First-principles data

According to r²SCAN+rVV10, monoclinic Tc₃Mo₃RbCsSb₃Se₃ (P2₁/m, No. 11) has a signed distance to the hull of all other phases (positive above) of 46 meV per atom and a cohesive energy of the solid of 4.50 eV atom⁻¹.

According to PET-OMat-S (machine-learned potential), SrCu2P (I-4m2) has a lowest optical phonon frequency at Γ (imaginary shown as negative) of 106.8 cm⁻¹.

According to r²SCAN+rVV10, monoclinic Al₂Ag₂Te₃S (C2, No. 5) has a highest phonon frequency ω_max of 434 cm⁻¹, a highest Γ-point LO phonon wavenumber of 434 cm⁻¹, an average phonon wavenumber of 164 cm⁻¹, a Debye temperature from the first moment of the phonon density of states of 315 K, a width of the largest phonon bandgap of 67 cm⁻¹ and an E_ZPE of 30.5 meV per atom.

At the r2SCAN level, trigonal DyCaNaF₆ (P3, No. 143) (remark: 4f levels left out) shows an E_hull of 0.0 meV per atom and a ρ_calc of 5.20 g/cm³.

At the HSE06 level, monoclinic CrTl₃Sb₂Te₆ (C2/m, No. 12) shows a calculated direct gap Eg^dir of 0.51 eV.

According to r2SCAN, rhombohedral Ni₅MgSc (R3m, No. 160) (remark: the magnetic order is undecided) has a max. atomic moment of 0.45 Bohr magnetons, a magnetic polarization J of 0.15 T and an abs(P(EF)) of 36 %.

According to rVV10, monoclinic C₁₈H₈N₄O₂ (C2/m, No. 12) (pressure: 4 GPa) has a volume of 8.4 Å^3/atom. When C18H8N4O2 (C2/m) at ambient pressure is measured, the volume is 10.04 Å³/atom (296 K, diffraction).

At the r2SCAN level, hexagonal Zr₃Hf (P6₃/mmc, No. 194) shows a Fermi-level DOS including spin-orbit effects of 0.71 per eV per atom and a cohesive energy with SOC of 5.69 eV atom⁻¹.

According to PBEsol+D3(BJ), MgAl2GeN4 (I-42m) has an electron band mass of 0.37 m_e.

According to r2SCAN, hexagonal Al₆CuSi₂ (P6̄2m, No. 189) has a color coordinate L* of 88, a color coordinate a* of 1, a b* coordinate in CIELAB colour space of -4 and a metric chroma C*ab of 4.

At the PBEsol level, orthorhombic Al₃Ga₃N₅P (Pmm2, No. 25) (-1.5% strain applied along the [010] axis) shows a DOS near EF (about ±0.4 eV) of 0.059 states/eV per atom, a strain-induced change in total energy of 1.798 meV per atom and an axial stress under uniaxial loading (tensile positive) of -3.172 GPa.

At the AMSET without the carriers' screening of phonons (r²SCAN's bands fitted to HSE06's, with spin-orbit coupling) level, orthorhombic WSnO₄ (temperature: 900, bands: hse06, carriers: electrons, doping: 19) shows an electron mobility at 900 K (AMSET) of 1 cm2/V·s, an AMSET electron mobility along the second-best axis at 900 K of 1 cm2/V·s, a Fröhlich scattering fraction for electrons in the impurity-free crystal at 900 K of 89 %, a 1/τ_POP (electrons, pure crystal, 900 K) of 819.6 per ps, an AMSET-calculated mobility at 900 K for an electron concentration of 10¹⁹ cm⁻³ of 1 cm2/V·s and an n-type electrical conductivity from AMSET at a carrier density of 10¹⁹ cm⁻³ and T = 900 K of 2 S/cm.

At the r²SCAN + SOC level, AlTa₃C₂ MAX phase (remark: The undoped crystal's own electrons and holes change the coefficient by 10 μV/K or more up to 10²⁰ per cm³ at 300 K, up to 10²¹ at 600 K and up to 10²¹ at 900 K, and the second set's often at heavier doping and lower temperature too. Those values, of which some even have their sign reversed, hang on the overlap, and on giving electrons and holes the same relaxation time. r2SCAN can close a real gap. HSE06 gives these bands no gap) shows a thermopower of the undoped material at 600 K assuming DOS-proportional scattering of -3 uV/K.

At the r²SCAN+rVV10 level, La5BiTe4 (I4/mmm) shows a Fermi-level DOS including spin-orbit effects of 0.62 per eV per atom.

According to r²SCAN with HSE06 band edges, K on Ba's site in Ba2Mg(BO3)2 (R-3m) (remark: further charges may be stable) has a 300 K emission peak width (FWHM) for capture of a CBM electron by the 0 charge state of 0.71 eV.

At the r²SCAN+rVV10 level, Ba2GaSnAs (P21/m) shows an elastic tensor component C11 of 45.4 GPa, an elastic tensor component C12 of 15.2 GPa, an elastic tensor component C13 of 21.3 GPa, an elastic tensor component C22 of 76.8 GPa, an elastic tensor component C23 of 19.3 GPa and an elastic tensor component C33 of 50.3 GPa.